Calculated properties

At the WC level, niobium disilicide (NbSi2) (P2_1/m) shows a computed bandgap of 0.00 eV. Measurements on NbSi2 (P6222) find a band gap of 0 eV (a metal, no gap).
According to r2SCAN+rVV10, NbBi2 (I4/mcm) has a computed bandgap of 0.00 eV.
At the HSE06 level, Pa2N2Po (I4/mmm) shows a computed bandgap of 0.00 eV.
According to r2SCAN, ZnPd3O7 (Pnma) has a computed bandgap of 1.35 eV.
At the HSE06 level, Hf2SnTiO8 (Cmm2) shows a computed bandgap of 4.12 eV.
At the LDA level, a La3Ni3Ge2(1 1 0) slab (Cmcm) (film thickness 7.8 Å) shows a computed bandgap of 0.00 eV.
At the HSE06 level, MgCrF5 (C2/c) (↑↑ spin arrangement) shows a computed bandgap of 4.84 eV.
At the r2SCAN+rVV10 level, K2CdUTe4 (P2/m) shows a computed bandgap of 0.00 eV.